Simulation summary

La12InSi6 in Im-3 | DFT (r2SCAN) | bulk modulus: 41 GPa
BrCa3Cl2P in P4/mmm, No. 123 | BLYP | bulk modulus: 36 GPa
Na2LiP3O9·4H2O in P-1 | r2SCAN+rVV10 | bulk modulus: 34 GPa
Ba2F10Ni3 in C2/m, No. 12 | r2SCAN+U | bulk modulus: 81 GPa
CdCs2GeI6 in Fm-3m, No. 225 | DFT (r2SCAN) | bulk modulus: 21 GPa
NiPd2Sn in P4/mmm, No. 123 | PET-OMAD-S (machine-learned potential) | bulk modulus: 168 GPa
MnBO3 in C2/c | r2SCAN+U | bulk modulus: 160 GPa
potassium metatitanate in Cmcm, No. 63 | r2SCAN+rVV10 | bulk modulus: 65 GPa
La2MoO12Te3 in Pnma, No. 62 | DFT (r2SCAN) | bulk modulus: 53 GPa
CsF6RbTe in P3, No. 143 | DFT (r2SCAN) | bulk modulus: 26 GPa
BaSr3Hg4In4 in Pm | DFT (PBEsol) | bulk modulus: 41 GPa
CaLaZnSi3 in Fmmm | DFT (r2SCAN) | bulk modulus: 77 GPa
CaAgAu2Zn2 in P-3m1 | DFT (r2SCAN) | bulk modulus: 73 GPa
AsGeK in R3m, No. 160 | DFT (PBEsol) | bulk modulus: 34 GPa
FeRu4Ti3 in P4/mmm, No. 123 | DFT (r2SCAN) | bulk modulus: 229 GPa
open-framework silicon (Si24) | DFT (r2SCAN) | bulk modulus: 84 GPa [experiment: bulk modulus 91 GPa (powder, synchrotron X-ray diffraction in a diamond anvil cell)]
Ca2ZnSi3 in Fmmm | DFT (r2SCAN) | bulk modulus: 68 GPa
calcioaravaipaite (AlCa2F9Pb) | r2SCAN+rVV10 | bulk modulus: 70 GPa
Cu2IrTi in Pmm2, No. 25 | DFT (PBEsol) | bulk modulus: 196 GPa
NbMnAs in P-62m | DFT (r2SCAN) | bulk modulus: 150 GPa
CaS4Sr2Y in P2/m, No. 10 | DFT (r2SCAN) | bulk modulus: 65 GPa
B4HfHo in P6/mmm, No. 191 | DFT (r2SCAN) | bulk modulus: 212 GPa
La2NiO6Tc in P2_1/c, No. 14 | DFT (r2SCAN) | bulk modulus: 168 GPa
Ni16Si7Ta6 G phase | DFT (r2SCAN) | bulk modulus: 249 GPa
LaO6Sr2Ta in R-3, No. 148 | SevenNet-0 (machine-learned potential) | bulk modulus: 111 GPa
L12 Co3Pt | DFT (PBEsol) | bulk modulus: 236 GPa
AlPSi in R3m, No. 160 | DFT (r2SCAN) | bulk modulus: 91 GPa
Ga5Ir6Ni in Immm, No. 71 | DFT (r2SCAN) | bulk modulus: 250 GPa
PtRuSc2 in P4/mmm, No. 123 | DFT (r2SCAN) | bulk modulus: 156 GPa
CuGe3Nd2 in Fmmm, No. 69 | DFT (r2SCAN) | bulk modulus: 90 GPa
C10H26IKN2O6 in P-1, No. 2 | r2SCAN+rVV10 | bulk modulus: 16 GPa
BS3Y4 in Cmmm, No. 65 | DFT (r2SCAN) | bulk modulus: 91 GPa